{"formula": "AuHg2AgO4", "sg": "No. 2", "case": "start: r²SCAN", "xc": "GW (G0W0@r²SCAN)", "calculated E_g [eV]": 1.72}
{"formula": "AgCsF6", "sg": "No. 148", "xc": "HSE06", "calculated E_g [eV]": 3.77}
{"formula": "LaAl2Ge2", "sg": "P-3m1", "case": "-1% uniaxial strain along [0001]", "measured": "unstrained LaAl2Ge2 (P-3m1): band gap = 0 eV (a metal, no gap)", "xc": "PBE", "calculated E_g [eV]": 0.00}
{"formula": "NS2Cl6B", "sg": "No. 8", "xc": "r²SCAN+D4", "calculated E_g [eV]": 1.60}
{"formula": "Mo2AlKO8", "sg": "No. 164", "xc": "DD-r²SCANH with spin-orbit coupling", "calculated E_g [eV]": 7.25}
{"formula": "θ-TaN", "sg": "No. 187", "case": "pressure: 6 GPa", "measured": "TaN (ε, hexagonal B35) at ambient pressure: band gap = 0 eV (a metal, no gap)", "xc": "r2SCAN", "calculated E_g [eV]": 0.00}
{"formula": "TlMnF3", "sg": "Pm-3m", "xc": "HSE06", "calculated E_g [eV]": 4.36}
{"formula": "BN", "sg": "No. 216", "case": "[110] axis strained uniaxially by +1.5%", "measured": "unstrained BN (zincblende, F-43m): band gap = 6.4 eV (300 K, indirect)", "xc": "PBEsol+D3(BJ)", "calculated E_g [eV]": 4.10}
{"formula": "BeO", "sg": "No. 136", "case": "[100]–[001] shear strain: +1.5%", "measured": "unstrained BeO (wurtzite, P63mc): band gap = 10.6 eV", "xc": "HSE06", "calculated E_g [eV]": 9.10}
{"formula": "Al2AsP", "sg": "P-4m2", "case": "1 + 1 superlattice", "xc": "GW (G0W0@PBE)", "calculated E_g [eV]": 1.94}
{"formula": "BeFeF4", "sg": "I41/amd", "xc": "r2SCAN", "calculated E_g [eV]": 1.33}
{"formula": "C2H", "sg": "No. 166", "xc": "HSE06+D3", "calculated E_g [eV]": 4.82}
{"formula": "C5H4O3N4", "sg": "No. 1", "xc": "HSE06+D3", "calculated E_g [eV]": 4.08}
{"formula": "Hf2BaO5", "sg": "No. 140", "xc": "DD-r²SCANH with spin-orbit coupling", "calculated E_g [eV]": 4.96}
{"formula": "BPO4", "sg": "C2221", "xc": "HSE06", "calculated E_g [eV]": 9.00}
{"formula": "BiBaLi", "sg": "No. 187", "xc": "r2SCAN", "calculated E_g [eV]": 0.79}
{"formula": "In3Cu2BiTe4", "sg": "No. 119", "xc": "HSE06", "calculated E_g [eV]": 0.31}
{"formula": "Sn2Hg3K2F12", "sg": "No. 12", "xc": "HSE06", "calculated E_g [eV]": 3.25}
{"formula": "Sn2Ag", "sg": "No. 225", "case": "at the lattice parameters of PtSn2", "xc": "PBE", "calculated E_g [eV]": 0.00}
{"formula": "PbSb2O6-type MnSb2O6", "measured": "MnSb2O6 (P321): band gap = 1.78 eV (nanostructure, photoacoustic spectroscopy)", "xc": "HSE06", "calculated E_g [eV]": 2.84}
{"formula": "anatase-type ZrO2", "sg": "No. 141", "case": "(001) in-plane biaxial strain of +1%", "measured": "unstrained ZrO2 (P21/c): band gap = 5.5 eV", "xc": "GW (G0W0@PBE)", "calculated E_g [eV]": 5.51}
{"formula": "MnTiAs2", "sg": "No. 164", "xc": "r2SCAN", "calculated E_g [eV]": 0.00}
{"formula": "bcc Ba", "measured": "band gap = 0 eV (a metal, no gap)", "xc": "optB88-vdW", "calculated E_g [eV]": 0.00}
{"formula": "tetragonal InTlSe2", "measured": "band gap = 1.2 eV (indirect)", "xc": "MS2", "calculated E_g [eV]": 0.76}